- demicheleite-(I) (bismuth sulfoiodide) (Pnma): PBE0 (remark: it relaxed far from the starting structure) formation energy per atom -0.45 eV per atom [observed: formation enthalpy = -120 kJ/mol (at 298 K, by electromotive force measurements)]
- Sr3Zn4 (Immm): PET-OMAD-S (machine-learned potential) formation energy per atom -0.18 eV per atom
- NaEuP3O9 (P-1): r²SCAN formation energy per atom -2.60 eV per atom
- ScNi3 (R-3m): r²SCAN formation energy per atom -0.40 eV per atom
- Tl2Cu2GeTe4 (Fmm2): r2SCAN+rVV10 formation energy per atom -0.18 eV per atom
- K2InH5 (P4/mmm): HSE06 formation energy per atom -0.06 eV per atom
- AgBiS2 (silver bismuth sulfide) (P-4m2): r2SCAN+SOC formation energy per atom -0.13 eV per atom [observed: AgBiS2 (phase not stated): formation enthalpy = -118.6 kJ/mol (298 K, EMF)]
- HfZrO4 (P-421m): LAK (remark: doubtful: it includes the strain energy of another functional's geometry) formation energy per atom -3.86 eV per atom
- ZnAs (Pbca): r²SCAN formation energy per atom -0.20 eV per atom
- Ti8BiSb2 (C2/m): r²SCAN formation energy per atom -0.32 eV per atom
- Au5Al (P4/mmm): RPA@r2SCAN (remark: doubtful: it includes the strain energy of another functional's geometry) formation energy per atom -0.14 eV per atom
- CuAg2 (P4/nmm): r²SCAN formation energy per atom 0.05 eV per atom
- NbMoF6 (Fm-3m): PBEsol formation energy per atom -2.41 eV per atom
- InTiS2 (R-3m): r²SCAN formation energy per atom -1.19 eV per atom
- HfZr2S6 (C2/m): r2SCAN+rVV10 formation energy per atom -1.80 eV per atom
- Sc8P3Te3Se (R-3m): r²SCAN formation energy per atom -1.46 eV per atom
- As2SbTe3 (P-3m1): rev-vdW-DF2 formation energy per atom -0.01 eV per atom
- Au2AgSn (I-4m2): LDA (remark: doubtful: it includes the strain energy of another functional's geometry) formation energy per atom -0.07 eV per atom
- Hf6TaNbAl4 (C2/m): vdW-DF-cx (remark: doubtful: it includes the strain energy of another functional's geometry) formation energy per atom -0.27 eV per atom
- KCdP (P-6m2): HSE06 formation energy per atom -0.38 eV per atom
- K5AuI4 (I4/mmm): SevenNet-l3i5+D3(BJ) (machine-learned potential) formation energy per atom -1.43 eV per atom
- SiC7 (P-43m): r²SCAN formation energy per atom 0.52 eV per atom
- Ti6SnPb (P-3), 3 + 3 superlattice: PBEsol formation energy per atom -0.25 eV per atom
- scheelite-type lead tungstate: BLYP formation energy per atom -2.10 eV per atom [observed: formation enthalpy = -1122 kJ/mol (298 K)]